DFT results

rhombohedral GaAlP2 (R3m), at 6 GPa by PBEsol => volume 19.1 Å³ per atom
orthorhombic Ru4Al3Sn (Pmmm) by PET-OMat-S (machine-learned potential) => volume 14.4 Å³ per atom
cubic WN (Pm-3m), -2% biaxial strain in the (001) plane by r2SCAN => volume 11.1 Å³ per atom; vs experimental value: unstrained WN (P-6m2): volume 10.23 Å³/atom (diffraction)
cubic Mn3Ge (Pm-3n) by rev-vdW-DF2 => volume 11.4 Å³ per atom
tetragonal NbW8 (I4/mmm) by r2SCAN => volume 16.1 Å³ per atom
tetragonal ScPdCuGe2 (I-4m2), -1.2% biaxial strain in the (001) plane by SevenNet-l3i5 (machine-learned potential) => volume 16.5 Å³ per atom
LaGa (Pm-3m) by PBEsol => volume 25.5 Å³ per atom
cubic Cs2KVCl6 (Fm-3m) by MACE-MPA-0 (machine-learned potential) => volume 32.4 Å³ per atom
Tl3Fe2Se4 (C2/m) by r²SCAN+rVV10 => volume 26.9 Å³ per atom
tetragonal K2Ba2SCl4 (I4/mmm) by r2SCAN => volume 31.8 Å³ per atom
hexagonal CsRb4NaBi2 (P-6m2) by r²SCAN+rVV10 => volume 48.3 Å³ per atom
FrRhF6 (R-3) by r2SCAN => volume 18.2 Å³ per atom
tetragonal Ag2MgGeO4 (I-4) by r²SCAN+rVV10 => volume 13.6 Å³ per atom
rhombohedral RuNi (R-3m) by CHGNet 0.3.0 (machine-learned potential) => volume 12.6 Å³ per atom
K2BaPtO4 (I-4m2) by HSE03 => volume 17.5 Å³ per atom
monoclinic As2SeS2 (P21/c) by r²SCAN+rVV10 => volume 24.1 Å³ per atom